Calculated properties

intermetallic RhCo (space group P3m1) by LDA (remark: doubtful: it includes the strain energy of another functional's geometry) → formation energy 0.1 eV/atom
La6NiAu2 (space group P21/c) by r²SCAN → plasma frequency 1.73 eV, rms Fermi velocity 1.81 ×10⁵ m/s, resistivity times mean free path 32.3 ×10⁻¹⁶ Ω m², lowest plasma frequency 1.59 eV, highest plasma frequency 1.85 eV, resistivity times mean free path along best axis 28.0 ×10⁻¹⁶ Ω m²
C$_{7}$H$_{4}$Cl$_{2}$N$_{4}$ (space group P2$_{1}$/c) by r2SCAN + SOC → r2SCAN gap with the coupling 3.23 eV
copper gallium germanide (Cu$_{6}$GaGe) (space group Pmm2) by r²SCAN → colour CIELAB (L*) 75, colour CIELAB (a*) 16, colour CIELAB (b*) -7, colour CIELAB (C*) 17
Al2 As6 B1 Ga3 (space group P3m1), +1.6% (0001) biaxial strain by HSE06 → lowest optical phonon at the zone centre (negative if imaginary) 44.08 cm⁻¹
Se1 Si2 (space group Cmcm) by r2SCAN+rVV10 → states at the Fermi level 0.013 per eV per atom
P21/m TaS3(10-1) on Ibam Ba2ZnSb2(010) by r2SCAN+rVV10 → shortest distance across 2.64 Å, interface dipole 1.85 eV
monoclinic C7H3BaNO4 (space group C2/c, No. 15) by r2SCAN+rVV10 → distance to the next valence band 0.00 eV
holmium diboride (HoB$_{2}$) (space group P6/mmm) by r²SCAN → plasma energy (a) 5.6 eV, plasma energy (c) 5.1 eV
intermetallic AgZnAl$_{2}$ (space group R$\bar{3}$m) by r²SCAN → plasma energy 7.5 eV, root mean square Fermi speed 1.15 ×10⁶ m/s, states of both spins at Fermi level 0.26 per eV per atom, electron phonon coupling lambda 0.40, transport electron phonon coupling 0.40, phonon energy below which half of the transport coupling lies 15 meV
zirconium cobalt arsenide (ZrCo$_{6}$As$_{4}$) (space group P$\bar{6}$m2) by r²SCAN → elastic constant (C11) 296 GPa, elastic constant (C12) 117 GPa, elastic constant (C13) 105 GPa, elastic constant (C33) 273 GPa, elastic constant (C44) 67.7 GPa
ZrPdGe (space group P63mc) by optB86b-vdW → formation energy -0.8 eV/atom
Al3 As2 Sb1 (space group P3m1), +2% (0001) biaxial strain by PET-MAD-S 1.6 (machine-learned potential) → mean lattice thermal conductivity at 300 K 36.02 W/(m K), lattice thermal conductivity across the c axis at 300 K 41.17 W/(m K), lattice thermal conductivity along the c axis at 300 K 25.73 W/(m K), mean lattice thermal conductivity at 300 K with a single isotope of each element 36.57 W/(m K)
Al1 As1 In2 P2 (space group P$\bar{3}$m1) by r2SCAN+rVV10 → density of states within about 0.2 eV of the Fermi level 0.404 states/eV per atom
InSe, sheet, +1.6% uniaxial strain along a shortest lattice vector, other dimensions held by PET-OMAD-S+D3(BJ) (machine-learned potential) → energy relative to the unstrained cell 1.329 meV/atom, uniaxial stress, positive in tension 0.786 N/m
rubidium potassium titanium chloride (RbKTiCl$_{6}$) (space group I$\bar{4}$) by r²SCAN (remark: doubtful) → hole mass (harmonic mean over directions) 1.553 m_e
Po1 Zr1 (space group P6$_{3}$/mmc) by HSE06 (remark: without LO-TO splitting) → highest zone-center phonon frequency 186 cm-1
ordered Cd$_{0.2}$Zn$_{0.8}$Se$_{0.6}$Te$_{0.4}$ (space group Cm) by HISS (remark: doubtful) → hole mass (harmonic mean over directions) 0.474 m_e
intermetallic SrY$_{2}$Ga$_{6}$ (space group P6/mmm) by r²SCAN → permittivity at 633 nm (ε1) -2.8, permittivity at 633 nm (ε2) 16
hexagonal YB$_{2}$ (10$\bar{1}$1) on top of orthorhombic Ag$_{3}$Sn (001), lattice match 4 by r2SCAN+rVV10 → work of separation 2.17 J/m², shortest distance across 2.27 Å, contact potential -0.986 eV
rhodium boride (Rh$_{3}$B) (space group Imm2) by r²SCAN → net magnetic moment 0.2 μB/atom
niobium iron silicide (Nb$_{2}$Fe$_{3}$Si) (space group P6$_{3}$/mmc) by HSE06 → calculated band gap 0.0 eV
ordered InTe$_{0.5}$S$_{0.5}$ (space group P3m1) by r2SCAN with independent particles and HSE06's gap, at long wavelengths → long-wave birefringence by independent particles 0.087, long-wave refractive index by independent particles 2.67
NaYTiO4 (space group Pbcm) by HSE06 → calculated least direct gap 4.15 eV, calculated band gap with spin-orbit coupling 4.14 eV
yttrium molybdenum oxide (Y$_{2}$Mo$_{4}$O$_{15}$) (space group P2$_{1}$/c) by r2SCAN shifted to the HSE06 gap → onset of direct absorption at 1 per μm 4.90 eV, calculated onset above band gap 0.09 eV, onset of direct absorption at 10 per μm 5.01 eV, direct absorption at 589 nm 0.00 per μm, efficiency of an ideal solar cell 0.5 μm thick by direct absorption 0.0 %
Ge2 Na1 O6 Sr1 (space group Fm$\bar{3}$m) by r2SCAN+rVV10 → formation energy -2.0 eV/atom
potassium indium molybdenum oxide (K$_{5}$InMo$_{4}$O$_{16}$) (space group C2/c) by r²SCAN → electron mass (at 3° from c) 2.6 m_e, electron mass (along b) 19 m_e, electron mass (at 3° from the normal to the bc plane) 22 m_e
B2 LaAg by r2SCANh → isotropic shear modulus 21.5 GPa, isotropic Young's modulus 57.1 GPa, isotropic Poisson's ratio 0.329, elastic constant C11 81.2 GPa, elastic constant C12 43.0 GPa, elastic constant C13 43.0 GPa; vs expt.: C11 60.3 GPa (270 K, elastic constant measurement), C12 43.2 GPa (270 K, elastic constant measurement)
FeTi2O2(PO4)2 (space group P21/c), (100) surface, ending in half a plane of Fe over O, from the bulk band edges by r2SCAN+U → surface ionization energy 6.5 eV
barium tin antimonide (Ba$_{8}$Sn$_{2}$Sb) (space group C2/m) by r²SCAN → shear modulus 9.9 GPa, Young's modulus 24.8 GPa, Poisson ratio 0.25, density 4.61 g/cm³, hydrostatic bulk modulus 16.0 GPa, universal anisotropy index 0.56
Ti3Ru5 (space group P-6m2) by r2SCAN-L → density of states within about 0.2 eV of the Fermi level 1.315 states/eV per atom
yttrium silver hafnium telluride (Y$_{3}$Ag$_{3}$HfTe$_{8}$) (space group R$\bar{3}$m) by r2SCAN+rVV10 shifted to the HSE06 gap → calculated onset above band gap 0.45 eV, onset of direct absorption at 10 per μm 2.15 eV, direct absorption at 589 nm 6.6 per μm, efficiency of an ideal solar cell 0.5 μm thick by direct absorption 19.9 %